Computed values

With HSE06+D3, we obtain for Hf2SnS5Se (Cm) a volume of 23.7 Å³/atom. Calculations on chalcopyrite ZnSiAs2 (under an applied pressure of 1.5 GPa) with PBEsol yield a volume of 21.0 Å³/atom. With MACE-MPA-0 (machine-learned potential), we obtain for RhCu4Al3 (P3m1) a volume of 13.5 Å³/atom. Calculations on Ti8In2Sb (C2/m) with r2SCAN yield a volume of 18.3 Å³/atom. Calculations on Zn4S2SeTe (Fmm2) with PBEsol (remark: doubtful: it relaxed to a cell whose proportions differ from the given one's by over 8%) yield a volume of 22.0 Å³/atom. Calculations on WV2C2Si (P63/mmc) with r2SCAN yield a volume of 11.1 Å³/atom. With MS0, we obtain for LaCuOS (P4/nmm) a volume of 16.8 Å³/atom. In the lab, it shows a volume of 17.00 Å³/atom (diffraction). With BLYP, we obtain for SrMgCu2 (R-3m) a volume of 24.2 Å³/atom. With HSE06, we obtain for HfTaRh6 (P4/mmm) a volume of 14.6 Å³/atom. Calculations on V3Cu2 (I4/mmm) with r2SCAN yield a volume of 12.5 Å³/atom. With PET-OMat-S (machine-learned potential), we obtain for SrVF6 (Fm-3m) a volume of 20.1 Å³/atom. With rev-vdW-DF2, we obtain for Ti3Sn (Pm-3m) (biaxial ε∥ = -1.2%, (110) plane) a volume of 17.4 Å³/atom. With HSE06+D3(BJ), we obtain for AlGaTe2 (Cm) a volume of 29.1 Å³/atom. With r2SCAN, we obtain for Hf4Mo4Re3Cu (P3m1) a volume of 17.2 Å³/atom. With r2SCAN+D3(BJ), we obtain for TiSnPtTe6 (R3) a volume of 28.5 Å³/atom. Calculations on Mg2Mn2S3Se (Cm) (+3% axial strain in the [001] direction) with PBEsol yield a volume of 22.2 Å³/atom.